Computed values

Sr3Si2P4 (space group No. 15) was studied in r2SCAN+rVV10, where its elastic constant (C44) equals 26.9 GPa, its elastic constant (C55) equals 29.0 GPa, its elastic constant (C66) equals 52.5 GPa, its elastic constant (C15) equals 2.9 GPa, its elastic constant (C25) equals -3.0 GPa and its elastic constant (C35) equals 5.2 GPa. Sr(BF4)3 (space group P63/m) was studied in r2SCAN, where its states at the Fermi level equals 0.71 per eV per atom. LiCeZrS4 (space group Imma) was studied in r2SCAN, where its field gradient Vzz (Li) equals 0.03 ×10²¹ V/m², its field gradient Vzz (Zr) equals -2.97 ×10²¹ V/m², its field gradient's asymmetry (Zr) equals 0.30, its quadrupole coupling size (Zr) equals 12.7 MHz and its highest NQR line (Zr) equals 3.73 MHz. Within r2SCAN+U+rVV10, Fe2PuCl8 (space group C2/m) is found to have an electron density of states mass of 9.4 m_e, an effective density of conduction states at 300 K of 7.2e+20 per cm³, a distance to the next conduction band of its spin of 0.22 eV, a hole mass of 19 m_e, a hole density of states mass of 12 m_e and an effective density of valence states at 300 K of 1.1e+21 per cm³. Within r2SCAN, Sr2AlHO3 (space group I4mm) is found to have an energy above hull of 20 meV/atom, a cohesive energy of 5.24 eV/atom and a density of 4.61 g/cm³. HfAuZn2 (space group No. 63) was studied in r2SCAN, where its states at Fermi level with spin-orbit coupling equals 0.57 per eV per atom. HfPtSe4 (space group No. 1) (Cm configuration, 67% heteroatomic pairs) was studied in LDA (remark: doubtful: it includes the strain energy of another functional's geometry), where its energy relative to the C2/m order equals 20.92 meV/atom. C23H30O9 (space group P1) was studied in r2SCAN+rVV10, where its energy of formation equals -0.3 eV per atom. Within r2SCAN with HSE06 band edges, an Y-on-Ba substitution (Y(Ba)) in Ba2Sn (space group No. 62) (Wyckoff 4c, x = 0.15, y = 0.25, z = 0.58, in the chemical potential limit that most favors the defect) (remark: further charges may be stable) is found to have a formation energy with Fermi level in mid gap of 0.05 eV. Within rev-vdW-DF2, zircon-type YbVO4 is found to have a lattice constant a of 7.089 Å and a lattice constant c of 6.267 Å. Experiment gives it a = 7.043, c = 6.248 Å (zircon). Within HSE06 + spin-orbit coupling, Cu2MgSiTe4 (space group No. 121) is found to have a undoped Seebeck coefficient (900 K) of 10 μV/K. zinc-blende BeS (space group F-43m) was studied in r2SCAN0, where its energy of formation equals -1.3 eV per atom. When it is measured, the formation enthalpy is -233 kJ/mol (298 K, thermochemical tables). Within r2SCAN, Sc4Pt2In5 (space group No. 10) is found to have an elastic constant (C44) of 52.3 GPa, an elastic constant (C55) of 33.4 GPa, an elastic constant (C66) of 54.0 GPa, an elastic constant (C15) of -13.8 GPa, an elastic constant (C25) of -1.6 GPa and an elastic constant (C35) of 6.0 GPa. Within r2SCAN, AgAu2Bi2 (space group No. 127) is found to have a mean Bader basin volume (Ag) of 20.6 Å³, a mean Bader basin volume (Au) of 22.6 Å³ and a mean Bader basin volume (Bi) of 25.4 Å³. The 193Ir nuclear gamma resonance (NGR) spectrum of CrIr5 (space group No. 189) was studied in r2SCAN, where its mean isomer shift against Ir metal equals 0.30 mm/s. RaPb4S5 (space group No. 71) was studied in r2SCAN+rVV10, where its calculated least direct gap with spin-orbit coupling equals 0.78 eV. Within revPBE+D3, hcp Tl is found to have an isotropic shear modulus of 8.27 GPa, an isotropic Young's modulus of 22.9 GPa, an isotropic Poisson's ratio of 0.382, an elastic constant C11 of 40.3 GPa, an elastic constant C12 of 29.5 GPa and an elastic constant C13 of 24.2 GPa. In the lab, it shows a shear modulus of 2.75 GPa (hcp), a Young's modulus of 8 GPa (298 K), a Poisson's ratio of 0.45 (polycrystal, 295 K), a C11 of 40.8 GPa (single crystal, 300 K), a C12 of 35.4 GPa (hexagonal, single crystal, 298 K, adiabatic) and a C13 of 29 GPa (single crystal, 300 K). Within r2SCAN+rVV10 shifted to the HSE06 gap, Rb3NdHo2Te6 (space group No. 12) (remark: 4f levels left out) is found to have a calculated onset above band gap of 0.88 eV, an onset of direct absorption at 10 per μm of 2.91 eV, a direct absorption at 589 nm of 0.00 per μm and an efficiency of an ideal solar cell 0.5 μm thick by direct absorption of 4.7 %. Within r2SCAN shifted to the HSE06 gap, SrPr2Sc2O7 (space group No. 139) is found to have a refractive index at 589 nm (across c) of 2.04 and a refractive index at 589 nm (along c) of 2.08. Ta2NiAl3 (space group No. 166) was studied in r2SCAN, where its density equals 9.50 g/cm³, its energy above competing phases equals 11 meV/atom, its cohesive energy equals 5.74 eV/atom and its states at Fermi level equals 0.47 per eV per atom. Within HSE06, Sr2NbMoO6 (space group No. 12) is found to have an electronic permittivity of 5.81, a refractive index of 2.41, a birefringence of 0.068, a reflectance below the gap of 0.171 and an electronic polarisability of 19.3 Å³ per formula unit. Hf2PdPt (space group No. 38) was studied in r2SCAN, where its elastic constant (C11) equals 271 GPa, its elastic constant (C12) equals 158 GPa, its elastic constant (C13) equals 145 GPa, its elastic constant (C22) equals 208 GPa, its elastic constant (C23) equals 116 GPa and its elastic constant (C33) equals 289 GPa. Within r2SCAN+rVV10, BaIn2Se4 (space group No. 97) (T = 300 K) is found to have a lattice thermal conductivity (a) of 1.2 W/(m K), a lattice thermal conductivity (b) of 1.2 W/(m K) and a lattice thermal conductivity (c) of 3.3 W/(m K). Cd4ZnO5 (space group No. 160) was studied in r2SCAN + spin-orbit coupling (remark: The undoped crystal's own electrons and holes change the coefficient by 10 μV/K or more up to 10¹⁹ per cm³ at 300 K, up to 10²⁰ at 600 K and up to 10²⁰ at 900 K, and the second set's often at heavier doping and lower temperature too. Those values, of which some even have their sign reversed, hang on the gap, and on giving electrons and holes the same relaxation time. r2SCAN usually makes a gap too narrow), where its undoped Seebeck coefficient (300 K) equals -173 μV/K, its undoped Seebeck coefficient (600 K) equals -121 μV/K and its undoped Seebeck coefficient (900 K) equals -107 μV/K.